Computed values

Within DFT-r2SCAN, Ca<sub>2</sub>Rh<sub>3</sub> (space group No. 64) is found to have a plasma frequency of 3.59 eV, a rms Fermi velocity of 4.19 ×10⁵ m/s, a resistivity times mean free path of 17.6 ×10⁻¹⁶ Ω m², a lowest plasma frequency of 1.45 eV, a highest plasma frequency of 5.15 eV and a resistivity times mean free path along best axis of 9.37 ×10⁻¹⁶ Ω m².
RhSbTe (space group No. 198) (at 300 kelvin) was studied in DFT-r2SCAN, where its frequency below which heat is carried (50%) equals 66 cm-1 and its frequency below which heat is carried (90%) equals 145 cm-1.
HfI<sub>2</sub>Cl<sub>2</sub> (space group No. 65) was studied in r²SCAN+rVV10, where its volume equals 32.8 Å³ per atom.
CuGaI<sub>4</sub> (space group No. 82) was studied in DFT-r2SCAN, where its refractive indices for light polarised (across c) equals 2.170 and its refractive indices for light polarised (along c) equals 2.275.
Within DFT-PBEsol, HfZr<sub>2</sub>Ni (space group No. 123) (in the unit cell of HfZr<sub>2</sub>Pd) is found to have a lowest optical phonon at the zone centre (negative if imaginary) of 91.70 cm⁻¹.
The W<sub>Hf</sub>-C<sub>O</sub> complex in m-HfO<sub>2</sub> was studied in DFT-r2SCAN (remark: C_O–W_Hf(+5) has rearranged away from the named sites; the host may rearrange around C_O–W_Hf(+4); C_O–W_Hf can rearrange into a lower defect), where its transition level above valence band (+5/+4) equals 1.29 eV.
Within r²SCAN+rVV10, BaH<sub>2</sub>S<sub>8</sub> (space group No. 2) is found to have a hole mass (at 3° from [1−10]) of 0.70 m_e, a hole mass (at 16° from [110]) of 2.3 m_e and a hole mass (at 4° from c) of 3.5 m_e.
P<sub>Al</sub> in Sr<sub>3</sub>Al<sub>2</sub>P<sub>4</sub> (space group No. 15) (growth conditions most conducive to defect formation) was studied in r²SCAN with HSE06 band edges (remark: further charges may be stable), where its formation energy with Fermi level in mid gap equals 1.38 eV.
Within r²SCAN+rVV10, C<sub>6</sub>H<sub>8</sub>Mn<sub>3</sub>O<sub>10</sub>P<sub>2</sub> (space group No. 14) is found to have an energy above hull of 125 meV/atom, a cohesive energy of 5.02 eV/atom and a density of 2.31 g/cm³.
Within DFT-r2SCAN, Sr2Rh3IrSn4 (space group P-4m2) is found to have a states at Fermi level with spin-orbit coupling of 0.49 per eV per atom.
Within the study of a defect (r²SCAN, against HSE06's band edges), Na<sub>i</sub> in Ca<sub>4</sub>Bi<sub>6</sub>O<sub>13</sub> (space group No. 38) is found to have an interstitial's formation energy in mid-gap, from its element of -0.98 eV.
CrAsTe (space group No. 29) was studied in DFT-r2SCAN, where its electron mass (along c) equals 1.2 m_e, its electron mass (along b) equals 1.2 m_e and its electron mass (along a) equals 1.3 m_e.
Within DFT-PBEsol, CuMgZnAlTe<sub>4</sub> (space group No. 82) is found to have a mean electronic relative permittivity of 8.513 and a long-wavelength refractive index (mean over directions) of 2.918.
Within r²SCAN0, Al<sub>3</sub>NPAs (space group No. 156) is found to have a calculated smallest direct gap of 1.158 eV.
LiGa(SeO<sub>3</sub>)<sub>2</sub> (space group No. 122) was studied in DFT-r2SCAN, where its electron Frohlich coupling equals 5.00, its electron polaron binding equals 343 meV, its hole Frohlich coupling equals 12.5 and its mean longitudinal polar phonon equals 64 meV.
Tm<sub>2</sub>MgGe<sub>2</sub>(001) (space group No. 127) (terminated by 2 Tm, with MgGe<sub>2</sub> beneath) was studied in DFT-r2SCAN, where its work function equals 3.61 eV.
HgSn<sub>2</sub>Br<sub>6</sub> (space group No. 12) was studied in r²SCAN + SOC, where its valence spin splitting equals 0.00 meV, its valence spin splitting coefficient α equals 0.00 eV Å, its conduction spin splitting equals 0.00 meV and its conduction spin splitting coefficient α equals 0.00 eV Å.
Within r²SCAN+U, Li<sub>2</sub>SrNpCl<sub>8</sub> (space group No. 10) is found to have an energy above hull of 47 meV/atom and a density of 3.15 g/cm³.
In experiments on BaCu2Se2 (Pnma), the optical gap is 1.8 eV (roughly, at room temperature, by optical transmission and diffuse reflectance, on a polycrystal). Within DFT-HSE06, BaCu2Se2 (space group I4/mmm) is found to have a calculated least direct gap of 1.22 eV and a calculated band gap with spin-orbit coupling of 1.16 eV.
Zr2V3Fe (space group P63/mmc) was studied in DFT-r2SCAN, where its states at the Fermi level per eV per atom of its element (Zr 4d) equals 0.53, its states at the Fermi level per eV per atom of its element (V 3d) equals 0.91 and its states at the Fermi level per eV per atom of its element (Fe 3d) equals 0.31.
Within DFT-r2SCAN, calcite-type ScBO3 (space group R-3c) is found to have a rms displacement along one axis at 298 K (Sc) of 0.066 Å, a rms displacement along one axis at 298 K (B) of 0.068 Å and a rms displacement along one axis at 298 K (O) of 0.076 Å.
CaLaCoFeO<sub>6</sub> (space group No. 7) was studied in r²SCAN+U, where its mean Bader basin volume (Ca) equals 11.4 Å³, its mean Bader basin volume (La) equals 16.7 Å³, its mean Bader basin volume (Co) equals 6.8 Å³, its mean Bader basin volume (Fe) equals 7.0 Å³ and its mean Bader basin volume (O) equals 11.5 Å³.
Cu<sub>4</sub>MnTe<sub>4</sub> (space group No. 121) was studied in SCAN, where its density of states within about 0.2 eV of the Fermi level equals 0.435 states/eV per atom, its spin polarisation near the Fermi level equals 28.85 % and its largest spin moment on one atom equals 4.023 μB.
In the lab, ZrIrSn (P-62c) shows a = 7.321, c = 7.322 Å (single crystal, single-crystal X-ray diffraction). ZrIrSn (space group No. 190) was studied in DFT-PBEsol, where its lattice constant a equals 7.316 Å and its lattice constant c equals 7.299 Å.